Formula	Space group	System	Theory	Remark	Result	experiment
Ca2Au6Si3	P-62m	-	r2SCAN	-	formation energy relative to the convex hull 0.0 meV atom⁻¹; cohesive energy 4.03 eV per atom; DOS at the Fermi level 0.44 per eV per atom; Sommerfeld parameter γ from the bare DOS at E_F 11.3 mJ/(mol K²); calculated density 10.31 g/cm3; formation energy with SOC -0.535 eV per atom	-
AgRh₅S₈	F-43m	-	r2SCAN	-	formation energy relative to the convex hull 67 meV atom⁻¹; cohesive energy 4.35 eV per atom; DOS at the Fermi level 0.40 per eV per atom; Sommerfeld parameter γ from the bare DOS at E_F 13.2 mJ/(mol K²); calculated density 5.88 g/cm3	-
B₂PN	R3m	-	PBEsol	-	entropy at 298.15 K 31.280 J/(mol K)	-
melt-quenched amorphous 90.1ZrO₂-4.7Bi₂O₃-5.2TiO₂ (mol%)	-	-	r2SCAN+rVV10	a learned potential made the glass	vibrational entropy S_vib at 300 K 2.33 k_B per atom; ZPVE 67.0 meV atom⁻¹	-
melt-quenched amorphous Si₀.₆₅Al₀.₃₅O₀.₆₇₈N₀.₇₆₅	-	-	r2SCAN+rVV10	a learned potential made the glass	vibrational entropy S_vib at 300 K 1.42 k_B per atom; ZPVE 104 meV atom⁻¹	-
HfZr4N4	C2/m	-	r2SCAN, quasi-harmonic to first order, at constant pressure, with the electrons' part, if any	-	heat capacity at constant pressure at 300 K (r2SCAN) 186.3 J/(mol K)	-
SrAuIn	P-6m2	-	r2SCAN	-	formation energy relative to the convex hull 34 meV atom⁻¹; cohesive energy 3.25 eV per atom; DOS at the Fermi level 0.52 per eV per atom; Sommerfeld parameter γ from the bare DOS at E_F 3.66 mJ/(mol K²); calculated density 7.99 g/cm3; formation energy with SOC -0.719 eV per atom	-
TiMn2Pt3	Cmmm	-	r2SCAN	-	formation energy relative to the convex hull 20 meV atom⁻¹; cohesive energy 5.52 eV per atom; DOS at the Fermi level 0.47 per eV per atom; Sommerfeld parameter γ from the bare DOS at E_F 6.60 mJ/(mol K²); calculated density 13.75 g/cm3; formation energy with SOC -0.804 eV per atom	-
CoFeO(PO₄)	Pnma	-	r2SCAN+U	-	C_v(50 K) 16.8 J/(mol K); C_v(100 K) 53.6 J/(mol K); C_v(200 K) 107.2 J/(mol K); C_v(298 K) 137.6 J/(mol K); C_v(600 K) 176.8 J/(mol K); C_v(1000 K) 190.4 J/(mol K)	-
hexagonal YGaO₃	P6₃cm	-	r2SCAN	-	S_vib(50 K) 4.0 J/(mol K); S_vib(100 K) 19.0 J/(mol K); S_vib(200 K) 57.5 J/(mol K); S_vib(298 K) 92.5 J/(mol K); S_vib(600 K) 168.0 J/(mol K); S_vib(1000 K) 229.0 J/(mol K)	-
BaAuO₂	C2/m	-	PET-OMAD-S (machine-learned potential)	-	lowest q = 0 optical phonon frequency ν_opt (minus sign if imaginary) 35.45 1/cm; coefficient of linear expansion at 300 K averaged over the three principal axes 12.24 ppm/K; mode-averaged Grüneisen parameter at T = 300 K 1.401; constant-pressure heat capacity at 300 K 87.72 J/(mol K); entropy at 298.15 K 128.24 J/(mol K)	-
Y₂Mo₂C₃	C2/m	-	r2SCAN	-	formation energy relative to the convex hull 0.0 meV atom⁻¹; cohesive energy 6.50 eV per atom; DOS at the Fermi level 0.22 per eV per atom; Sommerfeld parameter γ from the bare DOS at E_F 3.64 mJ/(mol K²); calculated density 6.49 g/cm3	-
Ni₂Co₃Pd	P-6m2	(11-20) in-plane biaxial strain of -1%	PBEsol+DMFT	-	electronic specific-heat coefficient γ 153.90 mJ/(mol K²)	-
MoNiP2	P63/mmc	-	r2SCAN	-	formation energy relative to the convex hull 0.0 meV atom⁻¹; cohesive energy 4.89 eV per atom; DOS at the Fermi level 0.26 per eV per atom; Sommerfeld parameter γ from the bare DOS at E_F 2.40 mJ/(mol K²); calculated density 6.72 g/cm3	-
MnGaSi	I4/mmm	(001) in-plane biaxial strain of -1%	PBEsol+DMFT	-	electronic specific-heat coefficient γ 6.114 mJ/(mol K²)	-
Ti2Fe3Sb2	R3m	-	r2SCAN	-	S_vib(50 K) 10.5 J/(mol K); S_vib(100 K) 50.4 J/(mol K); S_vib(200 K) 134.4 J/(mol K); S_vib(298 K) 196.0 J/(mol K); S_vib(600 K) 312.2 J/(mol K); S_vib(1000 K) 400.4 J/(mol K)	-
corundum-type titanium sesquioxide (Ti2O3)	-	-	PBEsol+DMFT	-	electronic specific-heat coefficient γ 7.385 mJ/(mol K²)	-
Ca2LaCu6	P6/mmm	-	r2SCAN	-	formation energy relative to the convex hull 30 meV atom⁻¹; cohesive energy 3.61 eV per atom; DOS at the Fermi level 0.59 per eV per atom; Sommerfeld parameter γ from the bare DOS at E_F 12.51 mJ/(mol K²); calculated density 5.56 g/cm3	-
TaCo₂	Fd-3m	-	PBEsol+DMFT	-	electronic specific-heat coefficient γ 17.520 mJ/(mol K²)	-
BiTa2S7	P21/m	-	PET-MAD, harmonic, on a structure that the potential relaxed and DFT didn't	-	first phononic band gap edge ratio from a machine-learned interatomic potential (upper/lower, 1 when there is no gap) 1.04; zero-point energy from a machine-learned potential 38.8 meV atom⁻¹; harmonic lattice entropy at 298 K from ML force field phonons 307 J/(mol K)	-
ScRhSi	Pnma	-	r2SCAN	-	C_v(50 K) 11.7 J/(mol K); C_v(100 K) 36.0 J/(mol K); C_v(200 K) 59.4 J/(mol K); C_v(298 K) 66.9 J/(mol K); C_v(600 K) 72.6 J/(mol K); C_v(1000 K) 74.1 J/(mol K)	-
B₄As₃P	P-43m	-	PET-OMAD-S (machine-learned potential)	-	coefficient of linear expansion at 300 K averaged over the three principal axes 3.255 ppm/K; mode-averaged Grüneisen parameter at T = 300 K 0.644; constant-pressure heat capacity at 300 K 135.04 J/(mol K); entropy at 298.15 K 120.56 J/(mol K)	-
ZnV2O4	I41/a	-	r2SCAN+U	-	equilibrium volume at 300 K 10.73 A^3/atom; crystal density (300 K) 5.11 g/cm3; bulk modulus without zero-point or thermal effects 188 GPa; bulk modulus B at 0 K 183 GPa; bulk modulus B at 300 K 182 GPa; Cp at 300 K 132.3 J/(mol K)	ZnV2O4 (Fd-3m): volume = 10.62 Å³/atom (diffraction); ZnV2O4 (spinel, Fd-3m): density = 5.16 g/cm³ (X-ray density)
Ca₂MgScSe₄	P2/m	-	r2SCAN	-	formation energy relative to the convex hull 59 meV atom⁻¹; cohesive energy 4.43 eV per atom; DOS at the Fermi level 0.34 per eV per atom; Sommerfeld parameter γ from the bare DOS at E_F 6.40 mJ/(mol K²); calculated density 4.20 g/cm3	-